double perovskite AgBr6Cs2Tl
functional: optB86b-vdW
average volume per atom: 34 A^3/atom

ZrSe3 (space group P21/m)
functional: r²SCAN+rVV10
mode-averaged phonon linewidth normalized by frequency at 300 K in r2SCAN with van der Waals corrections: 2.1 %
κ_lat anisotropy (most conductive over least conductive direction) at T = 300 K in r2SCAN with a dispersion correction: 8.5
Λ50 at 300 K (phonon BTE, r2SCAN): 32.7 nm
lattice contribution to the thermal conductivity at 300 K (directional average, single isotope per element, r2SCAN + BTE): 4.52 W/mK
four-phonon contribution to the total scattering rate of heat-carrying phonons at 300 K (BTE, r2SCAN): 13 %
vdW-corrected r2SCAN phonon thermal conductivity κph in the direction of best heat conduction at 300 K: 7.9 W/mK

Ba3Hg2O5 (space group P-3m1)
functional: DFT-r2SCAN
optical permittivity ε_opt: 3.63

Ti-doped (10^18.85 cm⁻³) MoTe2 alloyed with 20% MoSe2 and grown at 710 °C with an anion share of 0.8
functional: VASP (PBEsol with hybrid band edges)
supersaturation of the dopant: -0.0382 eV

scheelite-type BaWO4 (space group I41/a)
functional: DFT-HSE06
average volume per atom: 17 A^3/atom

double perovskite Ba2HoO6Ru
functional: DFT-r2SCAN
average volume per atom: 14 A^3/atom
expt.: volume 14.51 Å³/atom (diffraction)

Al3PSb2 (space group I-4m2)
functional: DFT-PBEsol
effective mass of electrons: 0.18 m_e

beta-N4Si3, neutral nitrogen vacancy defect (site 1 of 2), 42-site supercell
functional: DFT-PBEsol
total spin magnetic moment of the cell: 0.999 μB
maximum local spin moment: 0.102 μB

Nb2O5 (space group P2/m)
functional: DFT-PBE
remark: doubtful: it includes the strain energy of another functional's geometry
structural energy difference relative to the Cmmm form: -0.61 meV atom⁻¹

Co2ScSi2 (space group I4/mmm)
functional: DFT-r2SCAN
net magnetic moment μ: 0.0 μB/atom

BaSr2Bi4I2 (space group I4/mmm)
functional: rev-vdW-DF2
ΔHf: -1.0 eV per atom

AlRu (space group P3m1)
functional: DFT-PBEsol
D(E) averaged from about 0.2 eV below to about 0.2 eV above EF: 0.598 states/eV per atom
average vF: 3.621 10⁵ m/s
ħω_p (directional average): 4.115 eV
intraband plasma energy for polarisation parallel to the basal plane: 4.508 eV
ħω_p,c: 3.187 eV
ρ × λ (directional average): 13.04 10⁻¹⁶ Ω m²

Co2IrPt2 (space group P4_12_12)
functional: DFT-r2SCAN
ΔHf: 0.0 eV per atom

GdWB3 (space group P21/m)
functional: DFT-r2SCAN
computed band-gap energy: 0.0 eV

CuAlS2:Mg (N_Mg = 10^15 cm⁻³, T_growth = 950 °C, anion share = 1, Cu share = 1)
functional: VASP (PBEsol with hybrid band edges)
log10 of the compensating charge concentration in cm⁻³: 18.82
supersaturation of the dopant: -1.38 eV

F8FeSb (space group Cmme)
functional: DFT-PBE
maximum local magnetic moment: 3.84 μB
saturation magnetisation μ_0M_s: 0.00 T
energy of the lowest non-ferromagnetic order relative to the ferromagnetic state: -199 meV per magnetic atom

CsLi3S2 (space group C2/m), gap: G0W0
functional: the Bethe-Salpeter equation (on r²SCAN's bands)
singlet–triplet energy gap ΔEST: 93.0 meV

CaNi2Pt3 (space group P6/mmm)
functional: DFT-r2SCAN
net magnetic moment μ: 0.0 μB/atom

AsO6Sb3 (space group P-1), start: r²SCAN
functional: GW (G0W0@r²SCAN)
computed band-gap energy: 4.0 eV

GeNbSi3W (space group P4mm)
functional: DFT-r2SCAN
electron-phonon resistivity at 300 K: 18 micro-ohm cm

CaGaHSi (space group P3m1), (0001)-plane biaxial strain: -1.5%
functional: DFT-PBEsol
lowest zone-centre optic mode frequency (negative when imaginary): 165.8 1/cm

ZrS2, sheet, under +1% of biaxial strain in its plane
functional: DFT-HSE06
computed maximum gap around the Fermi energy: 2.144 eV
computed ε(lowest unoccupied) − ε(highest occupied): 2.144 eV

AlLi3S3 (space group C2)
functional: DFT-r2SCAN
ΔHf: -1.5 eV per atom

SnSSe, sheet, on the lattice of WSSe
functional: PET-OMAD-S (machine-learned potential)
lowest zone-centre optic mode frequency (negative when imaginary): 72.71 1/cm

InAlP2 (space group P3m1), -3% biaxial strain in the (0001) plane
functional: DFT-PBE
effective mass of electrons: 0.36 m_e

CoF6Pb2 (space group Cmce)
functional: PBE+U
average volume per atom: 16 A^3/atom

CsCu3S3 (space group P-62m)
functional: r²SCAN+rVV10
net magnetic moment μ: 0.0 μB/atom

Ga4SSeTe2 (space group Cm), 2D slab, 3-layer stack
functional: PBE+D3(BJ)
energy of cleavage: 0.3 J/m2

Au2P4Sr3Zn2 (space group P-3m1)
functional: r²SCAN+rVV10
net magnetic moment μ: 0.0 μB/atom

Br4CsIn (space group Ama2)
functional: r²SCAN+rVV10
net magnetic moment μ: 0.0 μB/atom

BePd3 (space group I-42m)
functional: DFT-r2SCAN
net magnetic moment μ: 0.0 μB/atom

AgAs2Cs5 (space group R-3m)
functional: r²SCAN+rVV10
net magnetic moment μ: 0.0 μB/atom